## tetrataenite (NiFe)
AM05+SOC results
net magnetic moment: 1.60 μB per atom
experiment: Fe0.5Ni0.5 (alloy, Fm-3m): saturation moment per atom 1.69 μB (experimental value quoted from Swartzendruber et al.)

## zinc-blende SiGe
GW (G0W0@PBEsol) results
calculated band gap: 0.99 eV
experiment: Si0.5Ge0.5 (alloy, amorphous): optical gap 1.43 eV (film, hydrogenated a-Si,Ge:H, about 50 at.% Ge, magnetron sputtered, Tauc plot)